{"formula": "monoclinic RaIn4Se7", "sg": "Pc", "xc": "DFT-HSE06", "calculated band gap [eV]": 2.07}
{"formula": "alpha-Hf", "case": "-0.5% isotropic strain within the (10-10) plane", "xc": "HSEsol", "calculated band gap [eV]": 0.00, "measured": "unstrained Hf (hcp, P63/mmc): band gap 0 eV (a metal, no gap)"}
{"formula": "monoclinic LaBN2", "sg": "P21", "xc": "DFT-HSE06", "calculated band gap [eV]": 2.86}
{"formula": "hexagonal SrO", "sg": "P63/mmc", "xc": "DFT-HSE06", "calculated band gap [eV]": 4.70, "measured": "SrO (rock-salt, Fm-3m): band gap 5.9 eV"}
{"formula": "monoclinic CuNpBr6", "sg": "C2", "xc": "r2SCAN+U+rVV10", "calculated band gap [eV]": 0.20}
{"formula": "tetragonal Pb4CdTe5", "sg": "I4/mmm", "xc": "DFT-HSE06", "calculated band gap [eV]": 0.64}
{"formula": "monoclinic Nb2NiSe4S2", "sg": "C2/m", "xc": "DFT-HSE06", "calculated band gap [eV]": 0.00}
{"formula": "InAl4As4Sb", "sg": "I-4m2", "case": "on the lattice of GaAl4As4Sb", "xc": "DFT (LDA)", "calculated band gap [eV]": 1.06}
{"formula": "hexagonal DyCo(CN)6", "sg": "P63/mmc", "xc": "DFT-HSE06", "remark": "4f levels left out", "calculated band gap [eV]": 6.11}
{"formula": "monoclinic KPrGeS4", "sg": "P21", "xc": "DFT-HSE06", "remark": "4f levels left out", "calculated band gap [eV]": 3.30}
{"formula": "orthorhombic K2PdPo2", "sg": "Immm", "xc": "DFT-HSE06", "calculated band gap [eV]": 0.27}
{"formula": "rhombohedral FeAuF6", "sg": "R-3", "case": "(10-10) in-plane biaxial strain of +1.6%, no out-of-plane cell relaxation", "xc": "DFT-HSE06", "calculated band gap [eV]": 2.51}
{"formula": "monoclinic TiSeS4", "sg": "P2/m", "case": "cell parameters taken from ZrSeS4", "xc": "rev-vdW-DF2", "calculated band gap [eV]": 0.42}
{"formula": "orthorhombic MnTe", "sg": "Cmc21", "case": "+2.4% [100] uniaxial strain", "xc": "DFT-PBEsol", "calculated band gap [eV]": 1.09, "measured": "MnTe (P63/mmc): band gap 1.3 eV (roughly, an indirect gap, at liquid-helium temperature, on a bulk sample)"}
{"formula": "trigonal Ag2GaTlO4", "sg": "P-3m1", "xc": "r2SCAN+rVV10", "calculated band gap [eV]": 0.00}
{"formula": "hexagonal ScTiB4", "sg": "P6/mmm", "xc": "WC", "calculated band gap [eV]": 0.00}